Simulation summary

formula	space group	system	functional	volume [Å³ per atom]	experiment
Nb₄MoAl	P4/mmm	-	HSE06	17.0	-
Zn2OSe	I-42d	-	PBEsol	16.2	-
Sr₂H₂Te	I4/mmm	-	optB86b-vdW	22.1	-
AgSn2Se4	I-4	-	r2SCAN+rVV10	28.0	-
YGe₀.₅Ga₀.₅	Cmcm	random alloy	r2SCAN	23.2	-
PdSe2S4Br2	P-1	-	r2SCAN+rVV10	25.3	-
HfSi₃C₄	Amm2	Pm order	PBEsol	11.7	-
Rb₂AgAlH₆	I4/mmm	-	r2SCAN	14.2	-
Sr2CeS4	Pbam	-	r2SCAN+rVV10	26.7	-
Ca₂BaTe₃	P-3m1	-	r2SCAN	36.2	-
aluminum antimonide (AlSb)	P6₃/mmc	-	r2SCAN	23.4	AlSb (F-43m): volume 28.86 Å³/atom (diffraction)
CdSnGeBr₆	P-31c	-	r2SCAN+rVV10	30.8	-
ZnGaTiN3	P21	-	r2SCAN	11.8	-
Y₂Pt₄Ga₅	Fmmm	-	r2SCAN	18.2	-
BaCuBi2	Cmcm	-	r2SCAN+rVV10	29.9	-
BaRuP	P4/nmm	-	vdW-DF2	28.8	-